Calculated properties

crystal  symmetry  system  method  remark  result  experimental value
tetragonal SiS2  I-42d  -  HSE06  -  calculated band-gap energy 4.22 eV  -
K₂Sc₂NpSe₆  C2/m  -  r²SCAN+rVV10  -  magnitude of the Sc quadrupole coupling constant 0.541 MHz; frequency of the uppermost Sc NQR line 0.108 MHz  -
SiGe  C2/m  at 2 GPa  r2SCAN  -  lowest optical phonon frequency at Γ (imaginary shown as negative) 79.40 1/cm  -
AgScSe₂  P2₁2₁2₁  absolute temperature 300 K  r2SCAN  -  lattice contribution to the thermal conductivity 0.80 W/(m K); monoisotopic lattice thermal conductivity 0.80 W/(m K); lattice contribution to the thermal conductivity with 100 nm grains 0.71 W/(m K); lattice thermal diffusivity 0.45 mm²/s; CV per unit volume 1.78 MJ/(m³ K); heat-capacity-weighted anharmonic phonon linewidth as a percentage of frequency 7.7  -
BaSr₃Sn₂  Pmc2₁  -  HSE06 + SOC  -  intrinsic carrier concentration at 300 K 2.3e+14 cm^-3; intrinsic carrier concentration at 600 K 1.7e+17 cm^-3; intrinsic carrier concentration at 900 K 2.5e+18 cm^-3  -
ScWN3  R3c  W on Sc's site  r²SCAN with HSE06 band edges  further charges may be stable  (3+/2+) defect level above the top of the valence band 2.42 eV; (3+/2+) defect level below the bottom of the conduction band 0.02 eV; (2+/1+) defect level above the top of the valence band 2.43 eV; (2+/1+) defect level below the bottom of the conduction band 0.01 eV; (1+/0) defect level above the top of the valence band 2.44 eV; (1+/0) defect level below the bottom of the conduction band 0.00 eV  -
KAg3ZrSe4  P-43m  -  r2SCAN  -  lowest optical phonon frequency at Γ (imaginary shown as negative) 36.22 1/cm  -
C  Fd-3m  substitutional Mg, in the growth limit that most favours this defect  r²SCAN with HSE06 band edges  -  energy of formation for net charge 0 with the electron chemical potential at the VBM 11.28 eV; energy of formation for net charge -1 with the electron chemical potential at the VBM 13.54 eV; energy of formation for net charge -2 with the electron chemical potential at the VBM 16.68 eV  -
YAtBr₂  C2/m  -  r²SCAN+rVV10  -  magnitude of the Br quadrupole coupling constant 71.5 MHz; frequency of the uppermost Br NQR line 36.1 MHz  -
K₃Na₂I₅  Immm  -  r²SCAN+rVV10  -  hull distance 13 meV/atom; atomization energy per atom 2.82 eV/atom; volumetric mass density 3.40 g cm⁻³; DFT+SOC formation energy -1.577 eV/atom  -
K₃TlPd₃O₈  C2/m  -  r2SCAN  -  hull distance 63 meV/atom; atomization energy per atom 3.58 eV/atom; volumetric mass density 5.72 g cm⁻³; DFT+SOC formation energy -0.928 eV/atom  -
Nb3Se4  P63/m  -  r2SCAN  -  bare Drude plasma energy 1.69 eV; minimum unscreened ħω_p over polarizations 0.55 eV; lowest plasmon energy 20.83 eV; solar absorptance of an opaque sample 60 %; visible light transmission (VLT) through a 10 nm film 29 %; spectral width of the hyperbolic regime 0.09 eV  -
PbGeAs₂O₈  C2/m  in the BaGeAs₂O₈ lattice  SevenNet-l3i5 (machine-learned potential)  -  B0 51 GPa  -
MgVO₃  Cmcm  vanadium-site Ir, 1 in every 6 substituted  r²SCAN-L  -  cell spin magnetic moment 4 Bohr magnetons; maximum spin magnetic moment on a single atom 0.983 Bohr magnetons  -
Sc₃PtGa₅  P-62m  -  mBEEF  -  calculated band-gap energy 0.00 eV  -
Ca₂GeSiN₄  I-4  p-type carriers  r²SCAN + SOC  -  900 K Seebeck coefficient when doped to 1e+18 carriers per cubic centimeter 853 uV/K; 900 K Seebeck coefficient when doped to 1e+19 carriers per cubic centimeter 655 uV/K; 900 K Seebeck coefficient when doped to 1e+20 carriers per cubic centimeter 457 uV/K; 900 K Seebeck coefficient when doped to 1e+21 carriers per cubic centimeter 259 uV/K  -
monoclinic Li₃BN₂  -  Li-site Ce, crystallographic site 4e at (0.25, 0.52, 0.5), synthesis conditions most favoring the defect  r²SCAN with HSE06 band edges  further charges may be stable  energy of formation for net charge -3 with the electron chemical potential at the VBM 17.62 eV  -
ZnSiAsP  I2₁2₁2₁  Si-site Al, in the growth limit that most favours this defect  r²SCAN with HSE06 band edges  -  energy of formation for net charge +1 with the electron chemical potential at the VBM 1.59 eV; energy of formation for net charge 0 with the electron chemical potential at the VBM 0.87 eV; energy of formation for net charge -1 with the electron chemical potential at the VBM 0.91 eV  -
TlInS₂  R-3m  -  r2SCAN  -  electronic part of the relative permittivity (εel) 8.76; ionic contribution to the dielectric constant 31.5; index of refraction (n) 2.96; double refraction 0.378; sub-bandgap reflectance 0.245; electronic polarisability 16.7 Å³ per formula unit  TlInS2 (C2/c): electronic permittivity = 6.55 (in the basal plane, 300 K, Wemple-DiDomenico fit to the visible and near-infrared index), refractive index = 2.7 (at 700 nm, in the basal plane, 300 K, reflection and transmission)
NaIr₂  Fd-3m  -  r2SCAN  -  volumetric mass density 13.40 g cm⁻³; average nearest-neighbour interatomic distance 2.764 Å; cell parameter a 7.392 Å; Ir-site bond length averaged over the 6 nearest neighbours 2.613 Å  -
Y₆RuCu₅  Cmmm  -  r2SCAN  metallic, and in good metals electrons carry most of the heat  bulk modulus divided by modulus of rigidity 2.18; longitudinal sound velocity 4.49 km s⁻¹; transverse speed of sound 2.39 km s⁻¹; Debye-averaged speed of sound 2.67 km s⁻¹; characteristic Debye temperature Θ 291 K; minimum lattice thermal conductivity κ_min 0.69 W/(m K)  -
Y₂Rh₂Si₃  Cmcm  -  r2SCAN  -  Re εr at 633 nm wavelength -2.1; ε2 at 633 nm 16  -
Sr3WN4  Pmn21  interstitial H  DD-RSH-CAM  -  (1+/1-) defect level above the top of the valence band 2.30 eV; (1+/1-) defect level below the bottom of the conduction band 1.51 eV  -
Si3GeSn2  I-4m2  -  PBEsol  -  ΔHf 0.13 eV/atom  -